Calculated properties

AlB2-type MgB<sub>2</sub> (No. 191) / vdW-DF-cx / volume 9.6 Å3/atom [experiment: volume = 9.68 Å³/atom (diffraction)]
Mg3Au4Al4 (Immm) / r²SCAN / average Bader charge of Mg 1.60 e / average Bader charge of Au -2.93 e / average Bader charge of Al 1.74 e
Ti<sub>6</sub>RuFe (No. 139) / HSE / computed band-gap energy 0.00 eV
EuAg<sub>2</sub>GeSe<sub>4</sub> (No. 23) / r²SCAN+rVV10 / E<sub>hull</sub> 6 meV/atom / cohesive energy 3.71 eV per atom / density 6.38 g/cm^3
TiFeIrGa (F-43m) / HSE / computed band-gap energy 0.88 eV
Sr2Pd2Pb (C2/c) / r²SCAN / resistivity–mean free path product along the worst axis 28.5 ×10⁻¹⁶ Ω m²
Eu<sub>2</sub>CuGe<sub>4</sub>O<sub>12</sub> (No. 2) / r²SCAN / J<sub>s</sub> 0.59 T
Na<sub>6</sub>Cd<sub>2</sub>O<sub>2</sub>(O<sub>2</sub>)<sub>3</sub>(10-11) slab (No. 160) / r²SCAN+rVV10 (remark: may be polar) / surface energy per unit area 0.81 J m⁻²
Li$_{6}$O$_{6}$RbTa (R-3m, #166) / r²SCAN / electric field gradient V<sub>zz</sub> at Rb -4.48 ×10²¹ V/m² / electric field gradient asymmetry η at the rubidium nucleus 0.00 / size of the Rb NMR quadrupolar coupling C<sub>Q</sub> 14.5 MHz / maximum rubidium nuclear quadrupole resonance (NQR) frequency 7.23 MHz / electric field gradient V<sub>zz</sub> at Li 0.24 ×10²¹ V/m² / electric field gradient asymmetry η at the lithium nucleus 0.28
Co<sub>6</sub>BeSi<sub>12</sub> (No. 12) / r²SCAN / net magnetization 0.00 μB/atom
Ba3Rh2MoO9 (P63/mmc) / r²SCAN / Ba RMS displacement per axis at 0 K 0.037 Å / Rh RMS displacement per axis at 0 K 0.030 Å / Mo RMS displacement per axis at 0 K 0.030 Å / O RMS displacement per axis at 0 K 0.057 Å
V5RhPt4 (P4/mmm), (101) surface, 10.6 Å film / GGA-PBEsol (remark: doubtful: the cell, or its vacuum, may be too small for this result) / surface energy per unit area 2.90 J m⁻²